Values from experiment

## K3B6ClO10 (R3m, hexagonal axes, 60 atoms per cell, 293 K, diffraction)
Lab-measured results
volume of the conventional unit cell: 774.8 Å³, or 12.91 Å³ per atom

## NdVO3 (Pm-3m, Z = 1, diffraction)
Lab-measured results
volume of the conventional unit cell: 58.86 Å³, or 11.77 Å³ per atom

## LaAg (Pm-3m, 2 atoms per cell, 295 K)
Lab-measured results
volume of the conventional unit cell: 55.52 Å³, or 27.76 Å³ per atom

## PdAs2 (pyrite, Pa-3, 12 atoms per cell, 298 K)
Lab-measured results
volume of the conventional unit cell: 214.4 Å³, or 17.87 Å³ per atom

## Ce12InPt7 (I4/mcm, 80 atoms per cell, diffraction)
Lab-measured results
volume of the conventional unit cell: 2130 Å³, or 26.62 Å³ per atom

## YbCu4Pd (F-43m, 24 atoms per cell, polycrystal, X-ray powder diffraction)
Lab-measured results
volume of the conventional unit cell: 348.9 Å³, or 14.54 Å³ per atom

## Nd2Zr2O7 (cubic pyrochlore, Fd-3m, Z = 8, 300 K, powder XRD)
Lab-measured results
volume of the conventional unit cell: 1222 Å³, or 13.89 Å³ per atom

## RuSi (B20, P213, Z = 4)
Lab-measured results
volume of the conventional unit cell: 104.3 Å³, or 13.04 Å³ per atom

## RbGaCl4 (Pnma, Z = 4, 293 K, diffraction)
Lab-measured results
volume of the conventional unit cell: 736.3 Å³, or 30.68 Å³ per atom

## HfGa2Ni (I4mm, Z = 20, diffraction)
Lab-measured results
volume of the conventional unit cell: 1212 Å³, or 15.16 Å³ per atom

## SrMgSnSe4 (Fdd2, 224 atoms per cell, 293 K, diffraction)
Lab-measured results
volume of the conventional unit cell: 6376 Å³, or 28.47 Å³ per atom

## InP (zincblende, F-43m, Z = 4, 232 K)
Lab-measured results
volume of the conventional unit cell: 202 Å³, or 25.25 Å³ per atom

## FeO (Fm-3m, 8 atoms per cell, 298 K, diffraction)
Lab-measured results
volume of the conventional unit cell: 80.96 Å³, or 10.12 Å³ per atom

## BaTeW2O9 (Pnma, 52 atoms per cell, 296 K, diffraction)
Lab-measured results
volume of the conventional unit cell: 769.5 Å³, or 14.80 Å³ per atom

## Li (Im-3m, 2 atoms per cell, 298 K, isotopically 7Li)
Lab-measured results
volume of the conventional unit cell: 43.21 Å³, or 21.61 Å³ per atom

## Co2Al5 (Co2Al5 type, P63/mmc, 28 atoms per cell)
Lab-measured results
volume of the conventional unit cell: 387.7 Å³, or 13.85 Å³ per atom